Compound; Space group; Case; Theory; Result; experimental value
Co4Ir2MoTi; Amm2; -; GGA-PBEsol; volume 12 A^3/atom; -
α-Nb2C; Pnma; -; vdW-DF-cx; enthalpy of formation -0.6 eV atom⁻¹; Nb2C (Co2N type): formation enthalpy -44.5 kcal/mol (298 K)
PdAg3; Pmmn; -; r²SCAN; volume 17 A^3/atom; -
NiZr2As2; P63/mmc; -; r²SCAN; "Ni quadrupolar coupling constant C_Q (absolute value) 7.03 MHz; highest ν_NQR(Ni) 3.51 MHz"; -
ordered HfTe0.5Se0.5; P-6m2; -; SevenNet-l3i5 (machine-learned potential); bulk modulus B 116 GPa; -
BiAsSeTe2; P2/m; -; r²SCAN+D3(BJ); volume 30 A^3/atom; -
ordered CdSe0.8Te0.2; R3m; -; Stillinger-Weber (force field); "stiffness matrix element C44 25.96 GPa; Poisson's ratio from the Hill-averaged bulk and shear moduli 0.268; longitudinal wave velocity of the polycrystalline aggregate 3.876 km/s; speed of sound (shear waves, polycrystal) 2.183 km/s; elastic Debye temperature θ_D 235.7 K"; -
C12H12CaN2O8; P21/c; -; r²SCAN+rVV10; "N quadrupolar coupling constant C_Q (absolute value) 2.07 MHz; highest ν_NQR(N) 1.60 MHz"; -
TaHf2S4Se2; P3m1; -; GGA-PBEsol; density of states N(E) averaged over approximately E_F ± 0.4 eV 0.271 states/eV per atom; -
Tl2S; P31m; -; r²SCAN+rVV10; "band gap pressure coefficient -52.3 meV/GPa; calculated band gap volume deformation potential 1.16 eV; calculated slope of the minimum direct gap vs. ln(V/V_0) 0.45 eV; bulk modulus 22.2 GPa"; -
Zr5S8; R-3m; -; r²SCAN; "absorption cross section per unit volume of a small sphere in water from 400 to 700 nm 16 μm²/μm³; absorption cross section per unit volume of a small sphere in water from 700 to 1350 nm 17 μm²/μm³"; -
GaP; -; complex formed by a Ga-site vacancy and H in an interstitial position (V_Ga–H_i); HSE; "(-/0) thermodynamic transition level above the valence band edge 0.46 eV; (-/0) thermodynamic transition level below the conduction band edge 1.78 eV; (2-/-) thermodynamic transition level above the valence band edge 0.77 eV; (2-/-) thermodynamic transition level below the conduction band edge 1.47 eV"; -
MgNa2GeBr6; R3; -; r²SCAN+rVV10; "effective mass of holes in the a–b plane 6.5 m0; effective mass of holes in the c direction 4.0 m0"; -
In5Bi3Se12; Ia-3d; -; HSE06+D3; volume 27 A^3/atom; -
SnTa2; I4/mmm; -; r²SCAN; "Drude plasma energy ħΩ_p 4.40 eV; v_F,rms 6.17 ×10⁵ m/s; ρ_0λ product 16.9 ×10⁻¹⁶ Ω m²; plasma frequency along the direction where it is lowest 4.18 eV; highest plasma frequency ω_p in any direction 4.82 eV; product of bulk resistivity and mean free path (ρ_0λ) along the optimal axis 14.5 ×10⁻¹⁶ Ω m²"; -
L21 InPd2Sc; -; -; r²SCAN; lowest ω_opt(Γ) (< 0 if imaginary) 93.20 cm⁻¹; -
ordered Sr0.25Ca0.75Te; Cmmm; temp. 300 K; r²SCAN+rVV10; "κ_L along a in a single 100 nm grain 4.2 W/(m·K); intragranular κ_lat along the b axis (grain size 100 nm) 3.9 W/(m·K); lattice thermal conductivity κ_L of an individual 100 nm crystallite along the c axis 4.4 W/(m·K)"; -
hexagonal InAlO3; P63/mmc; Tb at the In position, at the defect's most favorable μ limit; r²SCAN with HSE06 band edges; midgap formation energy 0.90 eV; -
HfRuPt2; P4/mmm; -; r²SCAN; bulk modulus B 256 GPa; -
AsNS2F6; C2/m; at a pressure of 4 GPa; HSE06+D3; "lattice parameter a 9.111 Å; b lattice parameter 5.980 Å; c-axis lattice parameter 5.064 Å; crystal density 3.214 g/cm³; average nearest-neighbor distance 1.656 Å; distance from arsenic to the closest atom in its first coordination shell 1.734 Å"; "AsNS2F6 (C2/m): a = 9.554, b = 6.597, c = 5.302 Å (single crystal, 293 K, single-crystal X-ray diffraction, on the paper's own axes); AsNS2F6 (monoclinic, C2/m) at ambient pressure: density 2.66 g/cm³ (single crystal, 293 K, X-ray density, X-ray diffraction)"
Cs2NaVCl6; Fm-3m; -; r²SCAN+U+rVV10; "vibrational contribution to the free energy at 50 K 26 meV/atom; vibrational contribution to the free energy at 100 K 20 meV/atom; vibrational contribution to the free energy at 200 K -4 meV/atom; vibrational contribution to the free energy at 298 K -39 meV/atom; vibrational contribution to the free energy at 600 K -191 meV/atom; vibrational contribution to the free energy at 1000 K -451 meV/atom"; -
PuPaLi2Cl8; P-1; -; r²SCAN+U; "EFG tensor eigenvalue V_zz for Li 0.07 ×10²¹ V/m²; electric field gradient asymmetry η at the lithium nucleus 0.56; Li quadrupolar coupling constant C_Q (absolute value) 0.065 MHz; highest ν_NQR(Li) 0.034 MHz"; -
BiZnCa2Sb; Cmc21; temp. 300 K; r²SCAN+rVV10; "force from third-order IFCs as % of that from second-order IFCs at classical thermal displacements 20; Γ_4ph as a percentage of Γ_total for heat-carrying phonons 14; percent of lattice heat conduction due to interband phonon tunneling 10"; -
C10H8Cl2N2OSV; P-1; -; HSE; "largest absolute integrated magnetization in any V atomic sphere 0.67 μ_B; largest absolute integrated magnetization in any O atomic sphere 0.11 μ_B"; -